## Sr-Ca-Ga compound SrCaGa8 (Cmmm)
PET-OMAD-S (machine-learned potential) results
V/N: 20 A^3/atom

## Au (Fm-3m)
SevenNet-l3i5 (machine-learned potential) results
V/N: 18 A^3/atom
measured: volume = 16.96 Å³/atom (diffraction)

## Al-Nb-Ru compound AlNbRu2 (P4/mmm)
PBEsol results
remark: without LO-TO splitting
highest phonon wavenumber at q = 0 (without LO–TO splitting): 372 cm^-1

## antifluorite Rb2Se (Fm-3m), +2.4% biaxial strain in the (001) plane, other dimensions held
r²SCAN results
m_e*: 0.33 m₀

## CdCrF6 (R-3)
r²SCAN+U results
D_calc: 4.34 g/cc
formation energy ΔE_cp relative to the most competing phases: -41 meV/atom

## Cs3NiO2(O2)2 (P-1)
r²SCAN+U results
remark: the magnetic order is undecided
largest atom-resolved magnetic moment: 0.78 μB
volume magnetization μ_0M: 0.03 T
energy of the lowest non-ferromagnetic order relative to the ferromagnetic state: -1 meV per magnetic atom

## Ti-Nb-Ni compound TiNb2Ni9 (I4/mmm)
r²SCAN results
V/N: 12 A^3/atom

## La2O2(SO4) (lanthanum oxysulphate) (I-42m)
r²SCAN+D4 results
E_form: -2.9 eV/atom

## strontium silver silicide (Sr2AgSi3) (Fmmm)
r²SCAN results
width of the hyperbolic energy window: 0.00 eV
C*_ab: 7
color coordinate L*: 69
a*: -2
b* value: -6
plasma energy (minimum over polarisation directions): 1.24 eV

## potassium lutetium oxide (KLuO2) (P6_3/mmc)
PBE results
D_calc: 6.52 g/cc
formation energy ΔE_cp relative to the most competing phases: -144 meV/atom
cohesive energy of the solid: 5.55 eV/atom

## LiH4BO4 (I-4)
HSE06 results
theoretical VBM–CBM gap: 7.3 eV

## FeCl2 (iron dichloride) (Cmc2_1)
r²SCAN+U+rVV10 results
D_calc: 3.24 g/cc
formation energy ΔE_cp relative to the most competing phases: -263 meV/atom
measured: FeCl2 (lawrencite, R-3m): density = 3.16 g/cm³ (specific gravity)